{"compound": "L10 TaIr", "system": "uniaxial strain ∥ [100]: +1%", "method": "HSE06", "volume [Å3/atom]": 16, "experimental value": "unstrained TaIr (Pmma): volume = 15.47 Å³/atom (diffraction)"}
{"compound": "PmSmMgSiO6", "space_group": "P21", "method": "r²SCAN", "volume [Å3/atom]": 11}
{"compound": "ScCuAg2", "space_group": "P4mm", "method": "SevenNet-0 (machine-learned potential)", "volume [Å3/atom]": 18}
{"compound": "RuO(NO3)2", "space_group": "P21/c", "method": "r2SCAN+rVV10", "volume [Å3/atom]": 12}
{"compound": "Ca2Mg3Pt2In", "space_group": "Cm", "method": "r²SCAN", "volume [Å3/atom]": 23}
{"compound": "CsSbCl6", "space_group": "R-3", "system": "+2.4% equibiaxial strain in (0001)", "method": "mBEEF", "volume [Å3/atom]": 33}
{"compound": "SrAu2SiSe4", "space_group": "I222", "method": "PBEsol", "volume [Å3/atom]": 25}
{"compound": "AlP", "space_group": "P42/mnm", "method": "SevenNet-0 (machine-learned potential)", "volume [Å3/atom]": 21}